Simulation summary

## Li3NdEr2Se6 [C2/m]
r2SCAN shifted to the HSE06 gap results
refractive index n (λ → ∞): 2.47
electronic dielectric constant: 6.11
optical constant n at 589 nm: 2.65
birefringence Δn at long wavelengths: 0.112
birefringence at 589 nm: 0.153
lowest photon energy with direct absorption coefficient α_dir ≥ 1 μm⁻¹: 3.42 eV

## Cr3Si (trichromium silicide) [Pm-3n], biaxial ε∥ = -3.6%, (001) plane
PET-OMat-S (machine-learned potential) results
cell volume per atom: 10.9 A^3/atom
expt.: unstrained Cr3Si (Pm-3n): volume = 11.81 Å³/atom (diffraction)

## Tb2Co3Ga9 [Cmcm]
r²SCAN results
ΔEf: -0.47 eV atom⁻¹

## Ca2FeNi3P4 [P-4m2]
PET-OMat-S (machine-learned potential) results
remark: not the ground state
wavenumber of the lowest-lying optical phonon at the Brillouin zone centre (negative if imaginary): 109.4 cm-1

## LaHfNi10 [Pmmm]
r²SCAN results
electronic density of states N(EF) with SO coupling: 0.73 per eV per atom
SOC-corrected cohesive energy: 4.87 eV atom⁻¹

## CsTlCrO4 [P2_1/m]
r²SCAN results
cell volume per atom: 19.6 A^3/atom

## V4W4Mo [I4/mmm]
r²SCAN results
average Bader volume of V: 11.6 Å³
average Bader volume of W: 17.7 Å³
average Bader volume of Mo: 15.0 Å³

## Nb4Ru5Ir [P-1]
r²SCAN results
real permittivity ε′ at 633 nm: 8.5
imaginary dielectric function ε2(633 nm): 40

## corundum-type diindium trioxide [R-3c], vanadium at the indium position, 1 out of 16
GGA-PBEsol results
remark: doubtful: the moment doesn't fit the electron count, so bands are partly filled on this k-mesh
total spin magnetic moment of the cell: 1.482 μ_B
max. atomic spin moment ms: 1.181 μ_B

## Ga2CrS4 [P-1]
r2SCAN+rVV10 results
vibrational free energy F_vib at T = 50 K: 41 meV per atom
vibrational free energy F_vib at T = 100 K: 38 meV per atom
vibrational free energy F_vib at T = 200 K: 23 meV per atom
vibrational free energy F_vib at T = 298 K: -2 meV per atom
vibrational free energy F_vib at T = 600 K: -119 meV per atom
vibrational free energy F_vib at T = 1000 K: -334 meV per atom

## MgGa2SnAs4 [I-42m]
phonons at Γ and the response to a field (r2SCAN+rVV10) results
AMSET input static dielectric constant ε0: 13.3
effective PO phonon energy ħω_PO: 33 meV

## TiNi5Al2 [Cmmm], partner: Cu(001)
a learned potential, on a structure that it relaxed and DFT didn't results
work of adhesion to Cu(001) from a machine-learning potential (structure relaxed with the potential, not with DFT): 4.21 J/m2
MLIP wetting ratio with Cu(001) (MLIP-relaxed structure, no DFT relaxation): 1.11

## MgS (magnesium monosulfide) [P6_3mc]
GGA-PBEsol results
wavenumber of the lowest-lying optical phonon at the Brillouin zone centre (negative if imaginary): 33.89 cm-1

## goethite (iron(III) oxyhydroxide) [Pnma]
r2SCAN+U results
minimum oxygen–hydrogen bond distance d_min: 0.98 angstrom
minimum iron–oxygen bond distance d_min: 1.93 angstrom

## MnNb2O6 (manganese(II) niobate) [C2/m]
r2SCAN+U results
effective hole mass along a direction tilted 18° from the normal to the a–b plane: 7.0 m₀
effective hole mass parallel to b: 8.2 m₀

## LaRuSiO5 [Pbam]
r2SCAN+rVV10 results
ΔEf: -2.67 eV atom⁻¹